Within HSE06+D3, orthorhombic C2Cl4N3P [Cmcm, #63] is found to have an atomic volume of 21 Å3/atom. tetragonal ordered Cd0.5Zn0.5Te [I-42d, #122] (calculated at 300 K) was studied in r²SCAN+rVV10, where its a-axis lattice thermal conductivity equals 5.5 W/m·K, its lattice thermal conductivity along the b axis equals 5.5 W/m·K and its lattice thermal conductivity κl in the c direction equals 5.0 W/m·K. Experimentally, Cd0.5Zn0.5Te (alloy, F-43m) has a thermal conductivity of 2.473 W/(m K) (295 K, photopyroelectric diffusivity and effusivity). Within r2SCAN, orthorhombic TaIrSi [Pnma, #62] is found to have a C11 of 430 GPa, a C12 of 212 GPa, a C13 of 175 GPa, a C22 of 403 GPa, a C23 of 203 GPa and a C33 of 499 GPa. Within r2SCAN, monoclinic K3TlLa2O6 [C2/m, #12] is found to have an energy above the convex hull of 40 meV per atom, a cohesive energy per atom of 4.73 eV atom⁻¹, a mass per unit volume of 5.45 g/cm3 and a DFT+SOC formation energy of -2.257 eV atom⁻¹. Within r2SCAN, CaIrO3-type sodium zinc fluoride (calculated at 300 K) is found to have a median mean free path of heat carriers of 5.1 nm, a median velocity of the phonons responsible for heat conduction of 2.6 km/s and a median lifetime of the phonons responsible for heat conduction of 1.7 ps. Within rVV10, Sn2ZrF8 [C2/m] (-1.2% biaxial strain in the (001) plane) is found to have a min. optical phonon freq. at Γ (imag. as negative) of 53.16 1/cm. trigonal NaSr9V6O25 [P3, #143] was studied in r²SCAN+U, where its ΔHf equals -2.9 eV atom⁻¹. mullite-type Bi2Al4O9 was studied in r2SCAN, where its electron–LO-phonon coupling constant αe equals 2.05, its binding energy of the electron polaron equals 139 meV, its electron polaron effective mass equals 0.90 m₀, its αh equals 4.00, its hole polaron stabilization energy equals 278 meV and its average energy of the polar longitudinal-optic modes equals 66 meV. Within r2SCAN, SrCuAu4Al2 [R-3m] is found to have a real part of the dielectric function at 633 nm of -11 and an Im(ε) at 633 nm of 18. Ca2RhNiZn [Imm2] was studied in PET-OMat-S (machine-learned potential), where its compression modulus equals 66 GPa. Within PBEsol, MgSn2Te3 [P-3m1] is found to have a min. optical phonon freq. at Γ (imag. as negative) of 55.81 1/cm. Within r2SCAN, CsNpV2O8 [C2/m] is found to have an electron DOS effective mass of 3.7 m₀, an effective DOS Nc (T = 300 K) of 1.8e+20 cm⁻³, an energy distance to the next-lowest conduction band with the same spin orientation of 0.00 eV, an energy distance to the bottom of the conduction band of opposite spin of 0.48 eV, an effective mass (holes) of 4.4 m₀ and a hole density-of-states effective mass of 4.5 m₀. Within r²SCAN+SOC, orthorhombic Na3CuO2 [Ibam, #72] is found to have a valence-band spin splitting of 0.00 meV, a spin-splitting parameter α of the valence band of 0.00 eV Å, a spin splitting ΔCB of 0.00 meV and a conduction-band spin-splitting constant α of 0.00 eV Å. Within r2SCAN, orthorhombic Y2Pd3P [Fmmm, #69] is found to have a width of the hyperbolic region of 0.00 eV and an average interband ε₂ between 800 and 2500 nm of 34. rhombohedral MoSeTe [R3m, #160] (+3% isotropic strain within the (0001) plane) was studied in vdW-DF-cx, where its atomic volume equals 23 Å3/atom. Within r²SCAN+SOC, trigonal GST (remark: The undoped crystal's own electrons and holes change the coefficient by 10 μV/K or more up to 10¹⁹ per cm³ at 300 K, up to 10²⁰ at 600 K and up to 10²⁰ at 900 K, and the second set's often at heavier doping and lower temperature too. Those values, of which some even have their sign reversed, hang on the gap, and on giving electrons and holes the same relaxation time. r2SCAN usually makes a gap too narrow. HSE06 gives these bands a gap of 0.09 eV) is found to have an intrinsic Seebeck coefficient along the a axis at 300 K of 61 uV/K, an intrinsic Seebeck coefficient along the a axis at 600 K of 18 uV/K, an intrinsic Seebeck coefficient along the a axis at 900 K of -5 uV/K, a thermoelectric power of the undoped crystal parallel to the c axis at 300 K of 66 uV/K, a thermoelectric power of the undoped crystal parallel to the c axis at 600 K of 15 uV/K and a thermoelectric power of the undoped crystal parallel to the c axis at 900 K of -3 uV/K. monoclinic sodium cobalt phosphate [P2_1/c, #14] was studied in r²SCAN+U, where its calculated bandgap energy equals 4.1 eV. Mg4GaSn [P4/mmm] was studied in r2SCAN (remark: metallic, and in good metals electrons carry most of the heat), where its electronic contribution to the thermal conductivity at 300 K (Wiedemann–Franz law) equals 46 W/m·K, its K/μ equals 1.63, its longitudinal sound velocity vL equals 5.01 km/s, its transverse wave speed cT equals 2.91 km/s, its Debye velocity equals 3.23 km/s, its Debye temperature (ΘD) equals 333 K and its κL,min equals 0.72 W/m·K. rhombohedral Ge2Se3 [R-3m, #166] was studied in optB86b-vdW, where its calculated isolated monolayer bandgap equals 0.00 eV. Within r²SCAN+U+rVV10, triclinic C2H9FeNO7P2 [P-1, #2] (remark: without LO-TO splitting) is found to have a highest phonon wavenumber at q = 0 (without LO–TO splitting) of 3511 1/cm. a film of orthorhombic LaYO3(110) on hexagonal AlN(10-10) was studied in r²SCAN+rVV10 with HSE06 band edges, where its valence band step from AlN to LaYO3 equals -0.45 eV and its conduction band step from AlN to LaYO3 equals 0.26 eV. Within r2SCAN, cubic Mg6SiO8 [Fm-3m, #225] (calculated at 300 K) is found to have a median mean free path of heat carriers of 42 nm, a median velocity of the phonons responsible for heat conduction of 5.6 km/s and a median lifetime of the phonons responsible for heat conduction of 7.2 ps. amorphous 25Ta2O5-50ZrO2-25GeO2 (mol%) was studied in r²SCAN+rVV10 (remark: a learned potential made the glass), where its dens. equals 6.28 g/cm3. Within r2SCAN, rhombohedral BiSc3(BO3)4 [R32, #155] is found to have a m* of holes parallel to the (001) plane of 3.0 m₀ and a c-axis hole effective mass of 9.7 m₀.